CaGa (Cmcm) by r2SCAN => elastic tensor component C11 38.3 GPa, elastic tensor component C12 26.8 GPa, elastic tensor component C13 30.1 GPa, elastic tensor component C22 79.8 GPa, elastic tensor component C23 23.1 GPa, elastic tensor component C33 96.5 GPa
Zr5MoN6 (C2/m), point defect V_N^0, nitrogen-rich environment by r2SCAN => E_form 2.84 eV
WMn3B4 (Pm) by r2SCAN => calculated density 8.98 g/cm^3, E_hull (compound itself excluded from the hull) 16 meV atom⁻¹, crystal binding energy relative to isolated atoms 5.74 eV per atom, DOS at the Fermi level 0.23 per eV per atom
UNb2O7 (Cmcm) by r2SCAN => calculated density 6.85 g/cm^3, E_hull (compound itself excluded from the hull) -2 meV atom⁻¹, crystal binding energy relative to isolated atoms 6.95 eV per atom, DOS at the Fermi level 0.09 per eV per atom
Ba2Bi2O5 (P2_1/c), self-trapped hole (STH) by r2SCAN => self-trapping energy E_ST 0.38 eV, energy level above the valence band maximum 1.05 eV, distortion energy E_dist 0.67 eV
Y2InAs (Cmcm) by r²SCAN+rVV10 => Y 4d PDOS per atom integrated over occupied states 1.9, In 5s PDOS per atom integrated over occupied states 1.1, In 5s-band center vs. E_F (occupied states) -5.74 eV, In 5p PDOS per atom integrated over occupied states 2.4, In 5p-band center vs. E_F (occupied states) -1.92 eV, As 4s PDOS per atom integrated over occupied states 1.5
Na2Ag2NpS4 (C2/m) by r2SCAN => size of the spin moment per neptunium atom with spin-orbit interaction included 2.80 Bohr magnetons
BaSrGeS4 (P2_1/m) by r²SCAN+rVV10 => elastic tensor component C44 20.6 GPa, elastic tensor component C55 28.1 GPa, elastic tensor component C66 7.6 GPa, elastic tensor component C15 -17.5 GPa, elastic tensor component C25 1.5 GPa, elastic tensor component C35 7.0 GPa
Ca2LaNbO6 (Pc), point defect Zr_La by HSE06 => (+/0) thermodynamic transition level above the valence band edge 4.31 eV, (+/0) thermodynamic transition level below the conduction band edge 0.79 eV
W(111)/single-layer Sb2Te3 junction by r²SCAN+rVV10 with HSE06 band edges (remark: the sheet didn't stay whole; this method failed a lab check: a barrier's change between two contacts, against spectra) => n-type SBH 0.0234 eV, p-type SBH 0.711 eV
Ti2ZrC3 (Immm), at the lattice parameters of Ti2VC3 by HSE06 => theoretical E_gap 0.00 eV
B2 YAg by phonons alone in r²SCAN, at 300 K => r2SCAN electron mean free path at 300 K 7.1 nm
Co2NiAl3 (P4/mmm) by PBEsol => lowest optical-branch frequency at the BZ center (negative for an imaginary mode) 161.7 1/cm
bixbyite-type Ti2O3, double counting: following, bands: r2scan, kelvin: 600 by r²SCAN+DMFT at 600 K => DMFT magnetic-ion character of the band-edge states (lesser of the two edge values, 0 if there is no gap or a broad band defines it) 92 %
Gd2Ni2Cu (Immm) by r2SCAN => reflectivity for light of wavelength 450 nm 55 %, reflectivity for light of wavelength 550 nm 54 %, reflectivity for light of wavelength 633 nm 55 %, reflectivity for light of wavelength 650 nm 55 %
SnS2 (Fd-3m) by PBEsol => cell volume per atom 23.1 Å3/atom
V6NiGe (Pm-3) by r2SCAN => calculated density 7.03 g/cm^3, E_hull (compound itself excluded from the hull) 32 meV atom⁻¹, crystal binding energy relative to isolated atoms 4.82 eV per atom, DOS at the Fermi level 1.00 per eV per atom
WTiSiGe3 (Cm) by PBEsol => lowest optical-branch frequency at the BZ center (negative for an imaginary mode) 143.1 1/cm, EPC constant λ 0.257, electron MFP at 300 K 11.52 nm
Bi2PdO4 (P4/ncc) by HSE06 + SOC => intrinsic conductivity per unit relaxation time (σ/τ) at T = 900 K 0.0025 ×10¹⁸ per Ω m s
Ca2Ge7O16 (P-4b2) by r²SCANh => theoretical lowest direct bandgap 4.93 eV, calculated density 4.70 g/cm^3, E_hull (compound itself excluded from the hull) 0 meV atom⁻¹ [experiment: optical gap = 5.5 eV (powder, diffuse reflectance)]
vacancy-ordered double perovskite Cs2PtBr6 by r²SCAN+rVV10 shifted to the HSE06 gap => long-wavelength refractive index 2.08, electronic contribution to the dielectric constant 4.33, 589 nm refractive index 2.24, absorption threshold for vertical transitions at α = 1 μm⁻¹ 2.84 eV, theoretical excess of the optical onset over the energy gap 0.58 eV, absorption threshold for vertical transitions at α = 10 μm⁻¹ 2.98 eV [experiment: refractive index = 1.972 (powder, at 589 nm, grain immersion in white light)]
Y5Cu2Ga (I4/mcm) by r2SCAN => Y 4d partial density of states at the Fermi level per eV per Y atom 1.35, Cu 3d partial density of states at the Fermi level per eV per Cu atom 0.11, Ga 4s partial density of states at the Fermi level per eV per Ga atom 0.047, Ga 4p partial density of states at the Fermi level per eV per Ga atom 0.71
N3S3F3 (R-3) by r²SCAN+rVV10 => m_e* (∥ ab) 9.1 m_0, conduction-band effective mass along c 1.5 m_0
LiF2H (R-3m), under biaxial strain of +1.5% in the (11-20) plane by GW (G0W0 from PBEsol) => theoretical smallest valence-to-conduction band gap at the same k-point 12.65 eV
Na2Mn(CO3)2 (R-3) by r²SCAN+U shifted to the HSE06 gap => absorption threshold for vertical transitions at α = 1 μm⁻¹ 5.47 eV, theoretical excess of the optical onset over the energy gap 0.34 eV, absorption threshold for vertical transitions at α = 10 μm⁻¹ 5.80 eV, direct optical absorption coefficient α at λ = 589 nm 0.00 per μm, limiting efficiency of a 0.5-micrometre-thick solar cell based on the direct absorption spectrum 0.0 %
TaMoCo4 (F-43m) by r2SCAN (remark: doubtful: a missing or small moment may come from starting with too little spin, or none) => formation energy 0.08 eV per atom
Cs6Au2I2Cl (C2/m) by r²SCAN+rVV10 => total magnetic moment per atom 0.09 Bohr magnetons per atom
ZrWO4 (I4_1/amd) by r²SCAN+U => Zr-site V_zz 1.38 ×10²¹ V/m², asymmetry parameter of the electric field gradient at Zr 0.00, Zr quadrupolar coupling constant C_Q (absolute value) 5.88 MHz, frequency of the uppermost Zr NQR line 1.76 MHz, W-site V_zz -3.81 ×10²¹ V/m², asymmetry parameter of the electric field gradient at W 0.00
Li2Ag2Cl5 (Ima2) by r2SCAN => formation energy -1.19 eV per atom
Ta2Nb4Si5 (Ibam) by r2SCAN => theoretical electronic band gap E_g with SOC included 0.00 eV
Cs2RbTlBr6 (P2_1/c) by r²SCAN+rVV10 => cell volume per atom 39.7 Å3/atom
Li4Cd (C2/m) by r2SCAN => Cd 4d partial density of states at the Fermi level per eV per Cd atom 0.005